{"compound": "Rb2KAu3Bi2", "space_group": "No. 166", "method": "PET-OMat-S (machine-learned potential)", "atomic volume [A^3/atom]": 35.9}
{"compound": "CaFeNiSi2", "space_group": "No. 119", "system": "-1% biaxial strain in the (001) plane", "method": "HSE06 hybrid DFT", "atomic volume [A^3/atom]": 14.7}
{"compound": "Ti2RuCu", "space_group": "No. 123", "method": "r2SCAN meta-GGA", "atomic volume [A^3/atom]": 14.3}
{"compound": "ordered GaSb0.5As0.5", "space_group": "No. 8", "method": "r2SCAN meta-GGA", "atomic volume [A^3/atom]": 25.7}
{"compound": "Cu2ZnSiSe4", "space_group": "No. 82", "method": "r²SCAN+rVV10", "atomic volume [A^3/atom]": 20.9}
{"compound": "Ba5Sb2Te", "space_group": "Pnma", "method": "r²SCAN+rVV10", "atomic volume [A^3/atom]": 42.5}
{"compound": "La5Si3N", "space_group": "No. 140", "method": "r2SCAN meta-GGA", "atomic volume [A^3/atom]": 26.5}
{"compound": "MnGeO3", "space_group": "No. 155", "method": "DFT (PBEsol)", "remark": "not the ground state", "atomic volume [A^3/atom]": 10.3, "experiment": "MnGeO3 (Pbca): volume 12.07 Å³/atom (diffraction)"}
{"compound": "MoFe2", "space_group": "No. 227", "method": "r2SCAN meta-GGA", "atomic volume [A^3/atom]": 13.0}
{"compound": "C7H11N3O3", "space_group": "No. 2", "method": "r²SCAN+rVV10", "atomic volume [A^3/atom]": 8.7, "experiment": "volume 8.89 Å³/atom (90 K, diffraction)"}
{"compound": "Cu2HgPbTe4", "space_group": "No. 121", "method": "DFT (PBEsol)", "atomic volume [A^3/atom]": 30.3}
{"compound": "NaSr2O6I", "space_group": "Fm-3m", "method": "HSEsol", "atomic volume [A^3/atom]": 13.0}